PET-OMAD-S (machine-learned potential) run on rutile OsO2, at 5 GPa finished: lowest optical phonon at the zone centre (negative if imaginary) = 155.8 cm⁻¹, mean linear thermal expansion coefficient at 300 K = 1.645 10⁻⁶/K, mean Grüneisen parameter at 300 K = 0.518, heat capacity at constant pressure at 300 K = 53.40 J/(mol K), entropy at 298.15 K = 52.11 J/(mol K) [observed: OsO2 (P42/mnm) at ambient pressure: heat capacity 13.646 cal/(mol K) (298 K), standard entropy 12.4 cal/(mol K) (298 K); OsO2 (rutile, P42/mnm) at ambient pressure: linear thermal expansion coefficient 2.1 10⁻⁶/K (in the basal plane, 298 K)]
PET-OMAD-S (machine-learned potential) run on Nb2BAs (space group P63/mmc) finished: lowest optical phonon at the zone centre (negative if imaginary) = 116.0 cm⁻¹, mean linear thermal expansion coefficient at 300 K = 6.244 10⁻⁶/K, mean Grüneisen parameter at 300 K = 1.420, heat capacity at constant pressure at 300 K = 84.00 J/(mol K), entropy at 298.15 K = 91.92 J/(mol K)
PET-OMAD-S (machine-learned potential) run on rhombohedral YOF (space group R-3m) finished: lowest optical phonon at the zone centre (negative if imaginary) = 132.3 cm⁻¹, mean linear thermal expansion coefficient at 300 K = 13.79 10⁻⁶/K, mean Grüneisen parameter at 300 K = 2.141, heat capacity at constant pressure at 300 K = 64.05 J/(mol K), entropy at 298.15 K = 63.84 J/(mol K)
PET-OMAD-S (machine-learned potential) run on BAl3As4 (space group R3m) finished: lowest optical phonon at the zone centre (negative if imaginary) = 53.54 cm⁻¹, mean linear thermal expansion coefficient at 300 K = 4.432 10⁻⁶/K, thermal expansion coefficient across the c axis at 300 K = 5.862 10⁻⁶/K, thermal expansion coefficient along the c axis at 300 K = 1.573 10⁻⁶/K, mean Grüneisen parameter at 300 K = 0.587, heat capacity at constant pressure at 300 K = 172.08 J/(mol K)
PBEsol run on CuYAs2 (space group P4/nmm) finished: lowest optical phonon at the zone centre (negative if imaginary) = 78.64 cm⁻¹, mean linear thermal expansion coefficient at 300 K = 13.71 10⁻⁶/K, mean Grüneisen parameter at 300 K = 1.856, heat capacity at constant pressure at 300 K = 98.04 J/(mol K), entropy at 298.15 K = 141.16 J/(mol K)
PET-OMAD-S (machine-learned potential) run on ordered In0.25Al0.75As (space group P-43m) finished: lowest optical phonon at the zone centre (negative if imaginary) = 56.75 cm⁻¹, mean linear thermal expansion coefficient at 300 K = 4.257 10⁻⁶/K, mean Grüneisen parameter at 300 K = 0.521, heat capacity at constant pressure at 300 K = 45.34 J/(mol K), entropy at 298.15 K = 62.32 J/(mol K)
PBEsol run on ordered Mg0.5Zn0.5Te (space group P3m1) finished: lowest optical phonon at the zone centre (negative if imaginary) = 36.59 cm⁻¹, mean linear thermal expansion coefficient at 300 K = 5.807 10⁻⁶/K, thermal expansion coefficient across the c axis at 300 K = 7.780 10⁻⁶/K, thermal expansion coefficient along the c axis at 300 K = 1.860 10⁻⁶/K, mean Grüneisen parameter at 300 K = 0.566, heat capacity at constant pressure at 300 K = 47.64 J/(mol K)
PBEsol run on pyrite-type RuS2 (space group Pa-3) finished: lowest optical phonon at the zone centre (negative if imaginary) = 178.7 cm⁻¹, mean linear thermal expansion coefficient at 300 K = 5.955 10⁻⁶/K, mean Grüneisen parameter at 300 K = 1.495, heat capacity at constant pressure at 300 K = 62.19 J/(mol K), entropy at 298.15 K = 55.77 J/(mol K) [observed: heat capacity 62.2 J/(mol K) (pyrite type, 298 K), standard entropy 56.04 J/(mol K) (powder, 298.15 K, adiabatic calorimetry)]
PBEsol run on NbAs2 (space group C2/m) finished: lowest optical phonon at the zone centre (negative if imaginary) = 131.6 cm⁻¹, mean linear thermal expansion coefficient at 300 K = 6.867 10⁻⁶/K, mean Grüneisen parameter at 300 K = 1.315, heat capacity at constant pressure at 300 K = 69.72 J/(mol K), entropy at 298.15 K = 85.56 J/(mol K)
PET-OMAD-S (machine-learned potential) run on AuLi2Ge (space group F-43m) finished: lowest optical phonon at the zone centre (negative if imaginary) = 126.1 cm⁻¹, mean linear thermal expansion coefficient at 300 K = 21.75 10⁻⁶/K, mean Grüneisen parameter at 300 K = 1.796, heat capacity at constant pressure at 300 K = 92.24 J/(mol K), entropy at 298.15 K = 124.80 J/(mol K)
PET-OMAD-S (machine-learned potential) run on hexagonal VB2 finished: lowest optical phonon at the zone centre (negative if imaginary) = 459.6 cm⁻¹, mean linear thermal expansion coefficient at 300 K = 5.215 10⁻⁶/K, thermal expansion coefficient across the c axis at 300 K = 3.846 10⁻⁶/K, thermal expansion coefficient along the c axis at 300 K = 7.955 10⁻⁶/K, mean Grüneisen parameter at 300 K = 1.342, heat capacity at constant pressure at 300 K = 45.42 J/(mol K) [observed: linear thermal expansion coefficient 7.6 10⁻⁶/K, linear thermal expansion coefficient 4.7 10⁻⁶/K (in the basal plane, 300 K, high-temperature X-ray powder diffraction), linear thermal expansion coefficient 7.6 10⁻⁶/K (300 to 1300 K), heat capacity 48.6 J/(mol K) (hexagonal)]
PBEsol run on CdHgS2 (space group P-4m2) finished: lowest optical phonon at the zone centre (negative if imaginary) = 34.01 cm⁻¹, mean linear thermal expansion coefficient at 300 K = 3.013 10⁻⁶/K, mean Grüneisen parameter at 300 K = 0.358, heat capacity at constant pressure at 300 K = 93.32 J/(mol K), entropy at 298.15 K = 160.16 J/(mol K)
PBEsol run on half-Heusler SnAuMg (space group F-43m) finished: lowest optical phonon at the zone centre (negative if imaginary) = 132.9 cm⁻¹, mean linear thermal expansion coefficient at 300 K = 14.05 10⁻⁶/K, mean Grüneisen parameter at 300 K = 1.803, heat capacity at constant pressure at 300 K = 74.07 J/(mol K), entropy at 298.15 K = 117.45 J/(mol K)
PBEsol run on wurtzite CdTe finished: lowest optical phonon at the zone centre (negative if imaginary) = 27.00 cm⁻¹, mean linear thermal expansion coefficient at 300 K = 4.878 10⁻⁶/K, thermal expansion coefficient across the c axis at 300 K = 4.950 10⁻⁶/K, thermal expansion coefficient along the c axis at 300 K = 4.735 10⁻⁶/K, mean Grüneisen parameter at 300 K = 0.512, heat capacity at constant pressure at 300 K = 48.82 J/(mol K) [observed: CdTe (F-43m): linear thermal expansion coefficient 5 10⁻⁶/K (300 K), linear thermal expansion coefficient 4.96 10⁻⁶/K (300 K), Grüneisen parameter 0.52 (high-temperature value, thermal expansion), heat capacity 50 J/(mol K) (298 K, calorimetry); CdTe (zincblende, F-43m): linear thermal expansion coefficient 4.9 10⁻⁶/K (average)]
PET-OMAD-S (machine-learned potential) run on ordered In0.5Ga0.5P (space group P3m1) finished: lowest optical phonon at the zone centre (negative if imaginary) = 56.37 cm⁻¹, mean linear thermal expansion coefficient at 300 K = 4.407 10⁻⁶/K, thermal expansion coefficient across the c axis at 300 K = 5.712 10⁻⁶/K, thermal expansion coefficient along the c axis at 300 K = 1.798 10⁻⁶/K, mean Grüneisen parameter at 300 K = 0.567, heat capacity at constant pressure at 300 K = 44.82 J/(mol K)
PBEsol run on α-alane (AlH3) finished: lowest optical phonon at the zone centre (negative if imaginary) = 286.3 cm⁻¹, mean linear thermal expansion coefficient at 300 K = 8.964 10⁻⁶/K, thermal expansion coefficient across the c axis at 300 K = 11.54 10⁻⁶/K, thermal expansion coefficient along the c axis at 300 K = 3.815 10⁻⁶/K, mean Grüneisen parameter at 300 K = 0.461, heat capacity at constant pressure at 300 K = 40.24 J/(mol K) [observed: heat capacity 9.61 cal/(mol K) (hexagonal, 298.15 K, calorimetry)]
PET-OMAD-S (machine-learned potential) run on niccolite (NiAs) finished: lowest optical phonon at the zone centre (negative if imaginary) = 130.8 cm⁻¹, mean linear thermal expansion coefficient at 300 K = 13.02 10⁻⁶/K, thermal expansion coefficient across the c axis at 300 K = 10.14 10⁻⁶/K, thermal expansion coefficient along the c axis at 300 K = 18.79 10⁻⁶/K, mean Grüneisen parameter at 300 K = 1.997, heat capacity at constant pressure at 300 K = 48.20 J/(mol K)
PET-OMAD-S (machine-learned potential) run on L21 InCu2Lu finished: lowest optical phonon at the zone centre (negative if imaginary) = 107.3 cm⁻¹, mean linear thermal expansion coefficient at 300 K = 18.19 10⁻⁶/K, mean Grüneisen parameter at 300 K = 2.173, heat capacity at constant pressure at 300 K = 100.64 J/(mol K), entropy at 298.15 K = 169.92 J/(mol K)
PBEsol run on PdLi2Sb (space group F-43m) finished: lowest optical phonon at the zone centre (negative if imaginary) = 134.4 cm⁻¹, mean linear thermal expansion coefficient at 300 K = 18.32 10⁻⁶/K, mean Grüneisen parameter at 300 K = 1.741, heat capacity at constant pressure at 300 K = 93.00 J/(mol K), entropy at 298.15 K = 122.72 J/(mol K)
PET-OMAD-S (machine-learned potential) run on full-Heusler SnPd2Lu finished: lowest optical phonon at the zone centre (negative if imaginary) = 74.92 cm⁻¹, mean linear thermal expansion coefficient at 300 K = 18.60 10⁻⁶/K, mean Grüneisen parameter at 300 K = 3.003, heat capacity at constant pressure at 300 K = 102.72 J/(mol K), entropy at 298.15 K = 186.36 J/(mol K)
PBEsol run on TaSiC2 (space group P-4m2) finished: lowest optical phonon at the zone centre (negative if imaginary) = 82.58 cm⁻¹, mean linear thermal expansion coefficient at 300 K = 1.981 10⁻⁶/K, mean Grüneisen parameter at 300 K = 0.560, heat capacity at constant pressure at 300 K = 67.52 J/(mol K), entropy at 298.15 K = 68.00 J/(mol K)
PBE run on ε-HfH2 (space group I4/mmm) finished: lowest optical phonon at the zone centre (negative if imaginary) = 1033 cm⁻¹, mean linear thermal expansion coefficient at 300 K = 5.999 10⁻⁶/K, mean Grüneisen parameter at 300 K = 1.378, heat capacity at constant pressure at 300 K = 30.27 J/(mol K), entropy at 298.15 K = 41.73 J/(mol K)
PBEsol run on Cu3Pt2 (space group P-3m1) finished: lowest optical phonon at the zone centre (negative if imaginary) = 95.69 cm⁻¹, mean linear thermal expansion coefficient at 300 K = 8.213 10⁻⁶/K, mean Grüneisen parameter at 300 K = 1.523, heat capacity at constant pressure at 300 K = 122.55 J/(mol K), entropy at 298.15 K = 196.15 J/(mol K)
PET-OMAD-S (machine-learned potential) run on hexagonal-diamond Ge (space group P63/mmc), started as lonsdaleite finished: lowest optical phonon at the zone centre (negative if imaginary) = 59.31 cm⁻¹, mean linear thermal expansion coefficient at 300 K = 12.86 10⁻⁶/K, thermal expansion coefficient across the c axis at 300 K = 16.43 10⁻⁶/K, thermal expansion coefficient along the c axis at 300 K = 5.709 10⁻⁶/K, mean Grüneisen parameter at 300 K = 1.377, heat capacity at constant pressure at 300 K = 23.57 J/(mol K) [observed: Ge (Fd-3m): linear thermal expansion coefficient 5.92 10⁻⁶/K (300 K), Grüneisen parameter 0.72 (at normal volume (V/V0 = 1)), heat capacity 23.4 J/(mol K) (293 K, listed as c_v); Ge (cubic, Fd-3m): linear thermal expansion coefficient 6.1 10⁻⁶/K; Ge (diamond cubic, Fd-3m): linear thermal expansion coefficient 6 10⁻⁶/K (300 K)]